Calculated properties

[DFT-r2SCAN] ZnPdDy [P-62m]: ε″ (interband, 0.5 eV) = 109, ε″ (interband, 0.75 eV) = 68, ε″ (interband, 1 eV) = 35, ε″ (interband, 1.25 eV) = 26, ε″ (interband, 1.5 eV) = 18, ε″ (interband, 2 eV) = 12
[DFT-r2SCAN] AgGaAl2 [R-3m], (10-14) surface: surface energy per unit area = 0.6 J/m2
[r2SCAN+rVV10] AgCeBaS3 [Cmcm]: minimum silver–sulfur bond distance d_min = 2.52 Å, minimum cerium–sulfur bond distance d_min = 2.86 Å, minimum barium–sulfur bond distance d_min = 3.12 Å
[r2SCAN+U] LaCoO3 [P21/m]: ΔH_f = -2.5 eV/atom [experiment: LaCoO3 (R-3c): formation enthalpy = -1232 kJ/mol (powder, 298.15 K, acid solution calorimetry)]
[DFT-r2SCAN] Zn2AgCa5 [I4/mcm]: hyperbolic bandwidth = 0.00 eV, mean imaginary part of the interband dielectric function from 800 to 2500 nm = 35
[DFT-HSE06] Si(110) [Fd-3m]/AlInP2(100) [P-4m2] [zincblende (110)] interface, coincidence cell 3 (remark: not checked against measurements): valence band offset ΔE_v (positive if lower in AlInP2) = 0.44 eV, conduction band offset ΔE_c (positive if lower in AlInP2) = -0.62 eV
[DFT-r2SCAN] CoSn-type PbRh(10-11) slab, terminated by half a layer of Rh over Pb: vertical relaxation of surface rhodium (negative towards the centre of the slab) = -0.32 Å
[r2SCAN with HSE06 band edges] 4H-SiC(0001)–YPd3 interface (remark: this method failed its lab check): electron Schottky barrier = 1.40 eV, hole Schottky barrier = 1.74 eV
[r2SCAN with HSE06 band edges] CuLuSrS3 [Cmcm], copper-on-lutetium antisite defect (Cu_Lu), at the allowed chemical potentials that minimize its formation energy (remark: further charges may be stable): defect formation energy at mid-gap = 0.89 eV
[r2SCAN+rVV10 with HSE06 band edges] stibnite antimony trisulfide, aluminum-for-antimony substitution (Al_Sb), Wyckoff position 4c at (0.35, 0.25, 0.96), growth conditions giving the defect its lowest formation energy (remark: further charges may be stable): E_form at the VBM (q = 0) = 0.68 eV, E_form at the VBM (q = -2) = 3.73 eV
[HSE06 + spin-orbit coupling] alpha-tin monosulfide [Pnma], negative charge carriers (e⁻): S at carrier concentration 1e+18 cm⁻³ and T = 900 K = -559 μV K⁻¹, S at carrier concentration 1e+19 cm⁻³ and T = 900 K = -367 μV K⁻¹, S at carrier concentration 1e+20 cm⁻³ and T = 900 K = -201 μV K⁻¹, S at carrier concentration 1e+21 cm⁻³ and T = 900 K = -104 μV K⁻¹
[DFT-r2SCAN] GaNi3La2Si4 [P-4m2]: La 5d PDOS at E_F (states/eV/La atom) = 0.47, La 4f PDOS at E_F (states/eV/La atom) = 0.079, Ni 3d PDOS at E_F (states/eV/Ni atom) = 0.39, Ga 4s PDOS at E_F (states/eV/Ga atom) = 0.039, Ga 4p PDOS at E_F (states/eV/Ga atom) = 0.12, Si 3p PDOS at E_F (states/eV/Si atom) = 0.25
[DFT-r2SCAN] BiErBa2O6 [C2/m]: electron occupation of the 6p subshell per bismuth atom = 1.1, occupied Bi 6p band center relative to the valence band maximum = -3.55 eV, electron occupation of the 2p subshell per oxygen atom = 5.1, occupied O 2p band center relative to the valence band maximum = -1.36 eV
[AMSET without the carriers' screening of phonons (r2SCAN's bands fitted to HSE06's, with spin-orbit coupling)] BaTeS3 [Pnma]: μ_p at 600 K from AMSET = 2 cm²/Vs, maximum p-type power factor at 600 K from AMSET = 3.5 μW/(cm K²), p-type Seebeck coefficient S (10¹⁹ cm⁻³, 600 K, AMSET) = 501 μV K⁻¹, ZT_max (p-type, T = 600 K, κ_ph assumed) = 0.19, μ_h (AMSET, 600 K, second-best axis) = 2 cm²/Vs, intrinsic hole–polar-phonon scattering rate at 600 K = 571.2 per ps
[DFT-r2SCAN] MgY3 [Immm]: calculated bandgap energy = 0.0 eV
[SevenNet-l3i5 (machine-learned potential)] GaRuSc [Imma]: B_0 = 130 GPa